cubic ordered In0.25Al0.75Sb (P-43m)
functional: PBEsol, with the gap widened to HSE06's
ε∞ (scissor-corrected to the HSE06 gap): 11.1
static dielectric constant with the band gap corrected to the HSE06 value: 12.6

Ag2AlS3 (Imm2)
functional: r2SCAN meta-GGA
mean net atomic charge of Ag from Bader analysis: 0.49 e
mean net atomic charge of Al from Bader analysis: 2.34 e
mean net atomic charge of S from Bader analysis: -1.11 e

monoclinic Sn5Se7 (C2/m)
functional: r2SCAN+rVV10
formation energy: -0.4 eV per atom

rhombohedral WKCs2F6 (R-3m)
functional: r2SCAN+U
spin splitting between the valence band edges: 4.15 eV
onset of opposite-spin states above the bottom of the conduction band: 0.26 eV

delafossite ScCuO2 (R-3m), n-type conduction
functional: r2SCAN + SOC
S at carrier concentration 1e+18 cm⁻³ and T = 300 K: -580 μV K⁻¹
S at carrier concentration 1e+19 cm⁻³ and T = 300 K: -383 μV K⁻¹
S at carrier concentration 1e+20 cm⁻³ and T = 300 K: -197 μV K⁻¹
S at carrier concentration 1e+21 cm⁻³ and T = 300 K: -71 μV K⁻¹

monoclinic CuY2B4O10 (P2_1/c)
functional: r2SCAN+U
Bader volume averaged over Y sites: 12.0 Å3
Bader volume averaged over Cu sites: 9.0 Å3
Bader volume averaged over B sites: 1.2 Å3
Bader volume averaged over O sites: 11.7 Å3

orthorhombic CuRb2Br3 (Pnma)
functional: r2SCAN+rVV10
maximum phonon wavenumber: 171 cm⁻¹
highest LO phonon frequency at Γ: 171 cm⁻¹
DOS-weighted average phonon frequency ωav: 88 cm⁻¹
θD (from mean phonon frequency): 169 K
widest gap in the phonon density of states: 8 cm⁻¹
vibrational zero-point energy: 16.4 meV per atom

monoclinic Zn7Rh4La3 (C2/m)
functional: r2SCAN meta-GGA
La 5d PDOS per atom integrated over occupied states: 2.5
centroid of the occupied La 5d PDOS (EF = 0): -2.59 eV
La 4f PDOS per atom integrated over occupied states: 0.2
centroid of the occupied La 4f PDOS (EF = 0): -1.81 eV
Rh 4d PDOS per atom integrated over occupied states: 8.6
centroid of the occupied Rh 4d PDOS (EF = 0): -2.32 eV

CdSiBr6 (R-3)
functional: optB88-vdW
theoretical minimum vertical band gap: 1.012 eV

monoclinic PdEuKO3 (C2/m)
functional: PBEsol+U
optical dielectric constant: 5.79
ε0 − ε∞: 8.35
optical refractive index: 2.41
linear birefringence: 0.629
R (below Eg): 0.170
electronic polarisability: 13.2 Å³ per formula unit

monoclinic MnCO3 (P2/c)
functional: r2SCAN+U
bulk modulus: 108 GPa
lab value: MnCO3 (calcite structure, R-3c): bulk modulus 107 GPa (powder, 300 K, high-pressure energy-dispersive XRD)

rhombohedral BaRbCl3 (R3c)
functional: r2SCAN+rVV10
mean net atomic charge of Rb from Bader analysis: 0.87 e
mean net atomic charge of Ba from Bader analysis: 1.61 e
mean net atomic charge of Cl from Bader analysis: -0.83 e